DFT results

CsScGeS4 in P21/m, monoclinic / HSE / theoretical minimum direct energy gap 2.73 eV / theoretical Eg^SOC 2.72 eV
HgMnCl6 in R-3m, rhombohedral / HSE / theoretical minimum direct energy gap 1.90 eV / theoretical Eg^SOC 1.83 eV
SrAlSi5O2N7 in P1 / r²SCAN / theoretical minimum direct energy gap 4.45 eV
slaked lime in P-3m1, trigonal / r2SCAN+rVV10 / theoretical minimum direct energy gap 4.91 eV
SrLaS2F in P4/nmm / r²SCAN / theoretical minimum direct energy gap 0.70 eV
NaBiGeTe3 in P3m1, trigonal / HSE / theoretical minimum direct energy gap 1.52 eV
Sc2MoN3 in C222 / HSE / theoretical minimum direct energy gap 1.58 eV
cesium hexafluoroosmate(IV) in P-3m1, trigonal / HSE / theoretical minimum direct energy gap 2.33 eV
Ag3TaS4 in P-43m, cubic / HSE / theoretical minimum direct energy gap 3.38 eV / theoretical Eg^SOC 2.66 eV / density 4.51 g/cc / energy relative to the most stable decomposition products -63 meV atom⁻¹
1T-SnSe2 in P-3m1 / HSE / theoretical minimum direct energy gap 1.85 eV / theoretical Eg^SOC 1.21 eV / theoretical minimum direct band gap with spin-orbit coupling 1.83 eV; vs expt.: smallest direct gap 1.97 eV (CdI2 type, single crystal, 77 K, allowed direct transitions, optical absorption edge), band gap 1.0 eV (CdI2 type (C6), indirect)
Ca2Gd3Si3O13 in P63/m, hexagonal / HSE / theoretical minimum direct energy gap 1.45 eV
AgCr(SO4)2 in C2/m, monoclinic / HSE / theoretical minimum direct energy gap 4.19 eV
cubic Y2O3 in Ia-3, on the r2SCAN structure / HSE / theoretical minimum direct energy gap 5.68 eV; vs expt.: band gap 5.6 eV (approximate value)
Fr2LiYbI6 in Fm-3m, cubic / HSE / theoretical minimum direct energy gap 1.29 eV
CsVAt3 in P63/mmc, hexagonal / HSE / theoretical minimum direct energy gap 3.52 eV / theoretical Eg^SOC 3.31 eV
copper diphosphide in P21/c, monoclinic / vdW-DF3-opt2 / theoretical minimum direct energy gap 0.85 eV
C18H24FeN14O6 in R-3 / HSE / theoretical minimum direct energy gap 3.16 eV / theoretical Eg^SOC 3.10 eV
YAsTe in Pnma, orthorhombic / r2SCANh / theoretical minimum direct energy gap 0.66 eV / theoretical Eg^SOC 0.61 eV / density 6.36 g/cc / energy relative to the most stable decomposition products -7 meV atom⁻¹
CaCoO3 in P21/m / HSE / theoretical minimum direct energy gap 2.15 eV
Ba2MoN3 in P-1, triclinic / HSE / theoretical minimum direct energy gap 1.37 eV / theoretical Eg^SOC 1.35 eV
PbCo2V2O8 in I41cd, tetragonal / r2SCAN+U / theoretical minimum direct energy gap 2.72 eV / theoretical Eg^SOC 2.66 eV
BaAgTeF in P4/nmm, tetragonal / HSE / theoretical minimum direct energy gap 2.51 eV / theoretical Eg^SOC 2.26 eV
RbSrSi2NH6F22 in P1, triclinic / HSE / theoretical minimum direct energy gap 7.05 eV
C17H18N2S2 in P-1 / HSE / theoretical minimum direct energy gap 4.22 eV / theoretical Eg^SOC 4.17 eV
NaTl2USe4 in P2/m, monoclinic / HSE / theoretical minimum direct energy gap 1.33 eV
SrPbSn2Se4 in P2/m, monoclinic / HSE / theoretical minimum direct energy gap 0.54 eV / theoretical Eg^SOC 0.12 eV / theoretical minimum direct band gap with spin-orbit coupling 0.12 eV
Sr3SbN in P63/mmc, hexagonal / HSE / theoretical minimum direct energy gap 1.51 eV / theoretical Eg^SOC 1.45 eV / theoretical minimum direct band gap with spin-orbit coupling 1.45 eV; vs expt.: Sr3SbN (Pm-3m): optical gap 1.15 eV (at an unstated temperature, by diffuse reflectance, on a powder)
CuGaTeS in Cc, monoclinic / HSE / theoretical minimum direct energy gap 1.65 eV / density 5.30 g/cc / energy relative to the most stable decomposition products 39 meV atom⁻¹
Ag2CuCdBr6 in P1, triclinic / HSE / theoretical minimum direct energy gap 1.30 eV
YTaIr2Sb2 in Pmn21, orthorhombic / HSE / theoretical minimum direct energy gap 1.74 eV / theoretical Eg^SOC 1.25 eV / theoretical minimum direct band gap with spin-orbit coupling 1.58 eV
ordered Hg0.5Cd0.5Te0.5S0.5 in R3m, rhombohedral / HSE / theoretical minimum direct energy gap 0.31 eV
YMoN3 in C2/c, monoclinic / HSE / theoretical minimum direct energy gap 3.20 eV